Within r²SCAN+rVV10, YAlTe2 [Pm] (300 K) is found to have a phonon thermal conductivity of 4.0 W/m·K, a lattice thermal conductivity κ_pure of isotopically pure material of 4.0 W/m·K, a lattice thermal conductivity κL for 100 nm grains of 3.0 W/m·K, a lattice contribution to the thermal diffusivity of 2.6 mm²/s, a CV per unit volume of 1.50 MJ/(m³ K) and an anharmonic phonon line width in % of frequency (heat-capacity-weighted average) of 1.8.

Within r2SCAN, SrPd5 [P6/mmm] is found to have a bulk modulus of 121 GPa.

Within r²SCAN with HSE06 band edges, an aluminum self-interstitial (Al_i) in ordered Ga0.5Al0.5N [P3m1] (in the growth environment that most promotes this defect) (remark: further charges may be stable) is found to have a formation energy (EF = Eg/2) of 6.68 eV.

Al5NPAs3 [R3m] (at 1.5 gigapascals) was studied in optPBE-vdW, where its mean atomic volume equals 20.0 A^3/atom.

NaCo(SO4)2 [C2/m] was studied in r²SCAN+U, where its average partial charge on sodium by Bader partitioning equals 0.92 e, its average partial charge on cobalt by Bader partitioning equals 1.86 e, its average partial charge on sulfur by Bader partitioning equals 4.09 e and its average partial charge on oxygen by Bader partitioning equals -1.37 e.

Within r2SCAN, the (10-11) Y8CuAl3 surface [P6_3mc] (Y-terminated, with 2 Al beneath) is found to have a work function φ of 3.37 eV.

hexagonal GaP ((10-10)-plane biaxial strain: -0.75%) was studied in PBEsol (remark: doubtful), where its average electronic part of the relative permittivity equals 10.34 and its static refractive index n(0) averaged over directions equals 3.215. Experimentally, unstrained GaP (F-43m) has an electronic permittivity of 8.9 (far-infrared ellipsometry) and a refractive index of 3.31 (typical value).

Within r²SCAN+rVV10, a film of AlP(110) on ZnPtF6(01-12) is found to have a W_sep of 1.04 J/m², a minimum atom–atom distance between film and substrate of 1.73 Å and a potential step due to the interface dipole of -1.78 eV.

Within r2SCAN, ZrMnSi [Pnma] is found to have a maximum on-site magnetic moment of 3.23 μ_B, a volume magnetization μ0M of 0.00 T, a magnitude of the spin polarization at the Fermi level of 0.00 % and a min(E_non-FM) − EFM of -71 meV per magnetic atom.

In5Ga2As7 [I-4m2] was studied in r²SCAN+D3(BJ), where its mean atomic volume equals 26.4 A^3/atom.

Within r2SCAN, BaAu6Al [P4/mmm] is found to have an absolute value of eQV_zz/h at the aluminum nucleus of 0.149 MHz and a highest pure quadrupole resonance frequency of aluminum of 0.045 MHz.

Y6As3PSe2 [C2/m] was studied in r2SCAN, where its shear modulus equals 56.9 GPa, its Young's modulus (Y) equals 139 GPa, its Poisson's ratio equals 0.22, its theoretical density equals 5.43 g/cc, its bulk modulus −V(∂P/∂V) equals 83.7 GPa and its universal anisotropy index (5G_V/GR + KV/KR − 6) equals 0.58.

Within r2SCAN, Sr2Pt4Zn3In [P-4m2] is found to have an average partial charge on strontium by Bader partitioning of 1.44 e, an average partial charge on platinum by Bader partitioning of -1.12 e, an average partial charge on zinc by Bader partitioning of 0.34 e and an average partial charge on indium by Bader partitioning of 0.57 e.

As2OS2 [P1] was studied in r²SCAN+rVV10, where its F_vib(50 K) equals 45 meV per atom, its F_vib(100 K) equals 41 meV per atom, its F_vib(200 K) equals 24 meV per atom, its F_vib(298 K) equals -2 meV per atom, its F_vib(600 K) equals -123 meV per atom and its F_vib(1000 K) equals -341 meV per atom.

Within HISS+SOC, BaAl2Sn3 [P6/mmm] (remark: doubtful: the k-mesh, or the interpolation on it, may be too coarse) is found to have a near-Fermi-level density of states (DOS, window half-width ≈ 0.2 eV) of 0.406 states/eV per atom.

Mo3O5 [P-1] was studied in r²SCAN+U, where its maximum on-site magnetic moment equals 0.72 μ_B and its volume magnetization μ0M equals 0.00 T.

RhRuTaO6 [P42nm] was studied in r²SCAN shifted to the HSE06 gap, where its calculated E_onset − Eg equals 0.07 eV, its lowest photon energy with direct absorption coefficient α_dir ≥ 10 μm⁻¹ equals 1.88 eV, its direct-transition absorption coefficient α(589 nm) equals 41 per μm and its ideal solar cell efficiency η (thickness L = 0.5 μm, direct absorption) equals 24.7 %.

Within r²SCAN+U, Mg5Ni3O8 [R-3m] (300 K) is found to have a lattice thermal conductivity κL of an individual 100 nm crystallite along the a axis of 14 W/m·K, a single-grain lattice thermal conductivity κl (b axis, 100 nm grain) of 14 W/m·K and a phonon thermal conductivity in the c direction inside one 100 nm grain of 11 W/m·K.

Li on Ca's site in Ca2SnO4 [Pbam] (in the growth that favours it most) was studied in r²SCAN with HSE06 band edges, where its E_form at the VBM (q = +2) equals 0.36 eV, its E_form at the VBM (q = 0) equals 1.88 eV and its E_form at the VBM (q = -1) equals 3.13 eV.

A neutral bromine-on-thallium antisite defect (Br_Tl) in Tl2PdBr4 [P4/mmm] (28-atom supercell) was studied in r2SCAN, where its total spin moment per cell equals 1.907 μ_B and its max. atomic spin moment ms equals 0.838 μ_B.

Within r2SCAN, wolframite-type GaNbO4 is found to have a constant-volume specific heat capacity at 298 K of 0.489 J/(g K).

Ba(H2Se)(SeH)2 [Pmc2_1] was studied in HSE06, where its calculated bandgap energy equals 4.00 eV.

A molybdenum self-interstitial (Mo_i) in Y2Mo4O15 [P2_1/c] was studied in r²SCAN with HSE06 band edges, where its number of singly occupied orbitals in the +6 charge state equals 0.00, its number of singly occupied orbitals in the +5 charge state equals 1, its number of singly occupied orbitals in the +4 charge state equals 2, its number of singly occupied orbitals in the +3 charge state equals 3, its number of singly occupied orbitals in the +2 charge state equals 2 and its number of singly occupied orbitals in the +1 charge state equals 1.

Within HSE06+BSE, ordered CaSi0.5Ge1.5O5 [P-1] is found to have a refractive index at 589 nm including excitonic effects of 1.943.

Within PBEsol+DMFT, FeCuP [P4/nmm] is found to have a calculated bandgap energy of 0.00 eV.

Interstitial Te in HgZnTe2 [P-4m2] was studied in r²SCAN+rVV10 with HSE06 band edges, where its donor level (+/0) above Ev equals 0.34 eV and its donor level (+/0) below Ec equals 0.62 eV.

Within r²SCAN+rVV10, C26H48N2O4 [P-1] is found to have an electron density-of-states effective mass of 7.8 mₑ, an effective conduction band density of states (300 K) of 5.5e+20 per cm³, a CB1–CB2 separation of 1.00 eV, an effective mass (holes) of 33 mₑ, a hole DOS effective mass of 14 mₑ and a hole effective density of states (Nv) at 300 K of 1.3e+21 per cm³.

NaCu3F6 [Cmmm] was studied in HSE06, where its calculated energy gap for one spin direction equals 4.36 eV.

Conduction electrons in Cu2CdGeTeSe3 [Cm] was studied in r²SCAN + SOC (remark: The undoped crystal's own electrons and holes change the coefficient by 10 μV/K or more up to 10¹⁸ per cm³ at 600 K and up to 10¹⁹ at 900 K, and the second set's often at heavier doping and lower temperature too. Those values hang on the gap, and on giving electrons and holes the same relaxation time. r2SCAN usually makes a gap too narrow. HSE06 gives these bands a gap of 0.72 eV), where its max. power factor/τ (Seebeck magnitude ≥ 100 μV/K, T = 300 K) equals 0.74 ×10¹⁰ W/(m K² s) and its max. power factor/τ (Seebeck magnitude ≥ 100 μV/K, T = 600 K) equals 8.3 ×10¹⁰ W/(m K² s).

Cr2ZnC [P6_3/mmc] was studied in r2SCAN, where its imaginary dielectric function ε2 (interband only) at 0.5 eV equals 32, its imaginary dielectric function ε2 (interband only) at 0.75 eV equals 32, its imaginary dielectric function ε2 (interband only) at 1 eV equals 22, its imaginary dielectric function ε2 (interband only) at 1.25 eV equals 26, its imaginary dielectric function ε2 (interband only) at 1.5 eV equals 23 and its imaginary dielectric function ε2 (interband only) at 2 eV equals 25.

Within r²SCAN+U, La2Cu2O5 [Cc] is found to have an energy above hull (E_hull) of 72 meV per atom and a theoretical density of 6.74 g/cc.

Within r²SCAN+U, NaVSi2O6 [C2/c] is found to have a lattice parameter a of 9.657 Å, a b-axis length of 8.720 Å, a c-axis lattice parameter of 5.303 Å and a unit cell parameter beta of 106.69 degrees. In experiments on NaVSi2O6 (C2/c), a = 9.634, b = 8.741, c = 5.296 Å (on the paper's own axes).